DFT results

Compound & Symmetry & Case & Method & Remark & Result & measured \\
\hline
Ca4OCl6 & #186 & - & r2SCAN & signs depend on the cell's orientation & purely electronic Pockels coefficient r51 -0.06 pm/V; purely electronic Pockels coefficient r33 0.06 pm/V; purely electronic Pockels coefficient r13 -0.06 pm/V & - \\
GeBi2Sb2Se7 & #164 & - & LDA & without LO-TO splitting & highest Γ-point phonon frequency 205 1/cm & - \\
BiSnPd2La & #129 & - & r2SCAN & - & atomic volume 24 A^3/atom & - \\
C13H18N6O & #2 & - & r²SCAN+rVV10 & - & electron effective mass for density of states calculations 7.7 m₀; 300 K effective density of conduction-band states NC 5.4e+20 cm^-3; E_CB2 − E_CB1 0.00 eV; hole effective mass mp* 11 m₀; hole density-of-states effective mass 8.7 m₀; effective density of states in the valence band at 300 K 6.5e+20 cm^-3 & - \\
NaHSe & #129 & - & N12 & - & median of the optical transition energies 6.288 eV & - \\
SnAgGd3S7 & #173 & - & r2SCAN & - & distance to the convex hull 17 meV per atom; atomisation energy per atom 4.84 eV/atom; density ρ 5.79 g/cm³; formation energy with SOC -1.597 eV/atom & - \\
C6H7NO2S & #7 & oxygen vacancy defect (v_{O}), site 2a at 0.67 0.15 0.26, in equilibrium with the phases into which the crystal would decompose & r²SCAN+rVV10 with HSE06 band edges & further charges may be stable & formation energy with the Fermi level at midgap 0.12 eV & - \\
rossite CaV2O6·4H2O(0 1 1) & - & H-terminated, with H (out of OH), OH2 (out of O2H2), O (out of O2H2), H, O (out of OH), OH and Ca beneath & r2SCAN & - & surface energy γ 0.3 J/m² & - \\
RuNb2Ta & #123 & - & r2SCAN & - & NN Nb–Ru separation 2.77 Å; NN Ta–Nb separation 2.82 Å & - \\
Y5LaSb6 & #12 & - & r²SCAN+rVV10 & metallic, and in good metals electrons carry most of the heat & Pugh's ratio B/G 1.64; speed of longitudinal sound waves 4.40 km/s; vt 2.55 km/s; Debye-averaged speed of sound 2.83 km/s; Debye temperature TD 270 K; lower limit of lattice thermal conductivity 0.54 W/(m·K) & - \\
GaZn2AuSr & #107 & neutral gallium self-interstitial (Ga_{i}), 25-atom cell & r2SCAN & - & largest atomic shift in the host crystal 2.010 Å & - \\
AuPdNaO4 & #74 & - & r2SCAN & - & calculated direct band gap 0.25 eV; calculated band gap with SOC 0.22 eV & - \\
Ti2HfSSe5 & #156 & - & HSE06 & doubtful: it includes the strain energy of another functional's geometry & ΔEf -1.4 eV/atom & - \\
Al4Sb3As & #215 & - & r²SCAN+rVV10 & - & magnitude of the Sb quadrupole coupling constant 44.1 MHz; highest nuclear quadrupole resonance frequency of antimony 13.2 MHz; arsenic electric field gradient (Vzz) 0.00 ×10²¹ V/m² & - \\
In2Zn3Se6 & #146 & selenium-on-zinc antisite (Se_{Zn}) & DD-RSH-CAM & further charges may be stable & (+2/+1) thermodynamic transition level above the valence band edge 0.30 eV; (+2/+1) thermodynamic transition level below the conduction band edge 2.01 eV; (+1/0) thermodynamic transition level above the valence band edge 0.61 eV; (+1/0) thermodynamic transition level below the conduction band edge 1.70 eV; (0/−2) thermodynamic transition level above the valence band edge 1.88 eV; (0/−2) thermodynamic transition level below the conduction band edge 0.43 eV & - \\
LaSr3O4 & #139 & - & r2SCAN & - & magnetic moment 0.0 μB per atom & - \\
SnSi3C2Ge2 & #156 & neutral carbon vacancy defect (v_{C}) (site 1 of 4), 48-atom cell & r2SCAN & - & largest atomic shift in the host crystal 0.711 Å & - \\
Cu2GeP2 & #122 & on the lattice of Cu2SiP2 & rSCAN & - & DOS near EF (about ±0.2 eV) 0.037 states/eV per atom & - \\
SnZnN2 & #14 & - & r²SCAN+D3(BJ) & - & hole effective mass (harmonic mean over directions) 0.221 m₀; energy relative to the R3m phase -44.51 meV per atom & - \\
Mg2LaCa & #123 & - & r2SCAN & - & interband ε2 at 0.5 eV 83; interband ε2 at 0.75 eV 66; interband ε2 at 1 eV 32; interband ε2 at 1.25 eV 21; interband ε2 at 1.5 eV 19; interband ε2 at 2 eV 12 & - \\
ZnGeO3 ilmenite & - & +1.2% biaxial strain in the (0001) plane & r2SCAN & - & wavenumber of the lowest-lying optical phonon at the Brillouin zone centre (negative if imaginary) 128.7 1/cm; ⟨ε∞⟩ 4.071; direction-averaged n(0) 2.018; birefringence n∥ − n⊥ relative to the optic axis -0.061 & - \\
MoH2Br6 & #2 & - & HSE06 & - & calculated band gap 0.6 eV & - \\
CaB12H12 & #15 & - & r2SCAN & - & high-frequency edge of the phonon DOS 2650 1/cm; maximum ωLO(Γ) 2650 1/cm; average phonon frequency 1018 1/cm; Debye temperature θD from the average phonon frequency 1953 K; largest phonon DOS gap 1383 1/cm; zero-point energy 189.4 meV per atom & - \\
ZnYCsSe3 & #63 & on the r2SCAN+rVV10 structure & G0W0@HSE06 & - & calculated direct band gap 4.03 eV & band gap 2.29 eV ((001) face, optical) \\